{"formula": "HgAsP", "sg": "P3m1", "xc": "r2SCAN+rVV10 and r2SCAN", "effective e_33 along the optimum direction [C/m2]": 0.13, "unsigned hydrostatic piezo coefficient d_h [pC/N]": 3.2, "piezoelectric voltage constant g_33 maximized over crystal orientation [mV m/N]": 81.7, "largest squared electromechanical coupling coefficient for thickness vibration [%]": 0.6, "maximum thickness-shear-mode (TSM) coupling coefficient k² [%]": 0.9, "maximum e_31,f [C/m2]": 0.16}
{"formula": "SbPOF8", "sg": "P21/c", "xc": "r2SCAN+rVV10", "ΔE_hull [meV/atom]": 0.0, "cohesion energy [eV atom⁻¹]": 4.06, "density [g/cm3]": 3.44, "formation energy E_f calculated with spin–orbit coupling (SOC) [eV atom⁻¹]": -2.579}
{"formula": "Ca5Al2Si2N8", "sg": "Pbcn", "xc": "HSE06 hybrid DFT", "computed smallest valence-to-conduction band separation at the same k-point [eV]": 4.01, "computed band gap including spin-orbit coupling [eV]": 4.01}
{"formula": "zinc-blende AlP", "sg": "F-43m", "case": "Al self-interstitial", "xc": "DD-RSH-CAM", "no-phonon line energy for hole trapping by the defect in charge state +2 [eV]": 0.98, "d_FC (hole capture, initial charge state +2) [eV]": 0.15, "peak emission energy E_em for hole capture at charge +2 (if radiative) [eV]": 0.82, "300 K emission peak width (FWHM) for capture of a VBM hole by the +2 charge state [eV]": 0.21}
{"formula": "C12H12ClCuN4O4S4", "sg": "P-1", "xc": "r2SCAN+rVV10", "hole effective mass at 3° from the b axis [m_e]": 3.5, "hole effective mass m_h* at 2° from [100] [m_e]": 12}
{"formula": "tetragonal LaOF", "sg": "P4/nmm", "case": "electron transport", "xc": "r2SCAN + SOC", "largest ratio of power factor to scattering time at 300 K [×10¹⁰ W/(m K² s)]": 27, "largest ratio of power factor to scattering time at 600 K [×10¹⁰ W/(m K² s)]": 45, "largest ratio of power factor to scattering time at 900 K [×10¹⁰ W/(m K² s)]": 50}
{"formula": "Fe8Co2InSn", "sg": "I4/mmm", "xc": "r2SCAN+rVV10", "remark": "doubtful: it includes the strain energy of another functional's geometry", "ΔH_f [eV atom⁻¹]": 0.1}
{"formula": "CaAl2S4", "sg": "Fddd", "xc": "HSE06 hybrid DFT", "computed VBM–CBM gap [eV]": 4.6, "observed": "band gap = 4.63 eV (single crystal, 300 K, optical energy gap)"}
{"formula": "Rb3BAsP", "sg": "Cc", "xc": "r2SCAN+rVV10", "per-atom electron population of the occupied Rb(4p) states": 6.0, "rubidium 4p band centre (filled states only, valence band top at zero) [eV]": -11.64, "per-atom electron population of the occupied B(2p) states": 2.6, "per-atom electron population of the occupied As(4s) states": 1.6, "arsenic 4s band centre (filled states only, valence band top at zero) [eV]": -9.37, "per-atom electron population of the occupied As(4p) states": 4.2}
{"formula": "CrCo2Ni9", "sg": "P4/mmm", "xc": "DFT (PBEsol)", "a [angstrom]": 3.467, "c lattice constant [angstrom]": 10.45, "density [g/cm3]": 9.225, "nearest-neighbor distance averaged over all atoms [angstrom]": 2.448}
{"formula": "FrAm(SeO4)2", "sg": "P-1", "xc": "r2SCAN meta-GGA", "depth of the other spin channel's band edge below the valence band maximum [eV]": 2.10, "width of the fully spin-polarized energy window above the CBM [eV]": 1.94}
{"formula": "K3Ce2PuSe6", "sg": "C2/m", "xc": "r2SCAN+rVV10", "shortest Pu–Se distance [angstrom]": 2.95, "shortest Ce–Se distance [angstrom]": 2.99, "shortest K–Se distance [angstrom]": 3.30}
{"formula": "Tl3B3S10", "sg": "P-1", "xc": "r2SCAN shifted to the HSE06 gap", "long-wavelength limit of the optical refractive index n_∞": 2.42, "electronic dielectric constant": 5.87, "RI at 589 nm": 2.58, "long-wavelength refractive-index anisotropy": 0.214, "birefringence (λ = 589 nm)": 0.239, "Abbe number (ν_d)": 11}
{"formula": "chalcopyrite BeSiSb2(211)", "sg": "I-42d", "xc": "r2SCAN+rVV10", "remark": "may be polar", "E_surf [J/m²]": 1.0}
{"formula": "beta-Ni2As2O7", "sg": "C2/m", "xc": "r2SCAN+U shifted to the HSE06 gap", "long-wavelength limit of the optical refractive index n_∞": 1.85, "electronic dielectric constant": 3.42, "RI at 589 nm": 1.88, "long-wavelength refractive-index anisotropy": 0.018, "birefringence (λ = 589 nm)": 0.018, "Abbe number (ν_d)": 40}
{"formula": "BaGeC", "sg": "Immm", "xc": "r2SCAN+rVV10", "net magnetic moment μ [μB/atom]": 0.0}